Simulation summary

## CrMn2AsN (I-42m, tetragonal)
DFT-r2SCAN results
bulk elastic modulus: 87 GPa

## SrLiCuO2 (Imma), 1 + 1 superlattice
rigid-ion Morse (force field) results
remark: doubtful: it relaxed to a cell whose proportions differ from the given one's by over 8%
bulk elastic modulus: 62 GPa

## Ti2InN (P63/mmc)
DFT-r2SCAN results
bulk elastic modulus: 150 GPa

## Fe6In7GaO21 (P2_1/m, monoclinic)
r2SCAN+U results
bulk elastic modulus: 189 GPa

## MnInGaAlO6 (P3m1, trigonal)
DFT-r2SCAN results
bulk elastic modulus: 207 GPa

## RbCdIrI4Cl2 (C2)
PET-MAD-S 1.6 (machine-learned potential) results
bulk elastic modulus: 15 GPa

## RhCu2Be3 (P4/mmm, tetragonal)
DFT-r2SCAN results
bulk elastic modulus: 169 GPa

## Ag2ZnGeTe4 (I-42m, tetragonal)
r2SCAN+rVV10 results
bulk elastic modulus: 48 GPa

## PdAuIn2 (Fm-3m)
BEEF-vdW results
bulk elastic modulus: 77 GPa

## AgInTe2 (R3m)
DFT-r2SCAN results
bulk elastic modulus: 39 GPa
measured: AgInTe2 (I-42d): bulk modulus = 34.01 GPa (powder)

## Pd2Cu2Zn (I4/mmm)
PET-OMat-S (machine-learned potential) results
bulk elastic modulus: 145 GPa

## CeMgTl (P-62m, hexagonal)
DFT-r2SCAN results
bulk elastic modulus: 51 GPa

## Rb2ThSi3O9 (P63/m)
DFT-r2SCAN results
bulk elastic modulus: 55 GPa

## AuIr2Te4 (Fd-3m)
r2SCAN+rVV10 results
bulk elastic modulus: 99 GPa

## BaGaSi (P6_3/mmc, hexagonal)
DFT-r2SCAN results
bulk elastic modulus: 54 GPa

## SrIn6 (P4/nbm, tetragonal)
DFT-r2SCAN results
bulk elastic modulus: 39 GPa